Computed values

* zinc-blende ZnS: DFT (r2SCAN) mean atomic volume 19.6 Å³/atom; vs measured: volume = 19.84 Å³/atom (diffraction)
* calcium diazide (Fddd): hybrid DFT (HSE06) mean atomic volume 13.4 Å³/atom
* Ba2AlGaSi2H2 (Cm): PET-OMAD-S (machine-learned potential) mean atomic volume 20.2 Å³/atom
* Mn$_{3}$S$_{4}$ (C2/m): DFT (r2SCAN) mean atomic volume 18.1 Å³/atom
* SnSr (Cmcm): DFT (LDA) mean atomic volume 32.4 Å³/atom; vs measured: volume = 33.92 Å³/atom (diffraction)
* CoNiBe4 (P4/mmm): DFT (r2SCAN) mean atomic volume 8.4 Å³/atom
* Pd$_{3}$KO$_{5}$ (Cm): HSE06+D3 mean atomic volume 16.3 Å³/atom
* V6GeSi (Pm-3): AM05 mean atomic volume 12.8 Å³/atom
* Rb2CaSnPo4 (I-42m): r2SCAN+rVV10 mean atomic volume 39.6 Å³/atom
* SnAuY (P6$_{3}$mc): DFT (r2SCAN) mean atomic volume 23.5 Å³/atom; vs measured: volume = 22.87 Å³/atom (diffraction)
* barium monochloride (Fm$\bar{3}$m): DFT-PBE mean atomic volume 32.5 Å³/atom
* GaScN$_{2}$ (R$\bar{3}$m): SevenNet-l3i5 (machine-learned potential) mean atomic volume 10.7 Å³/atom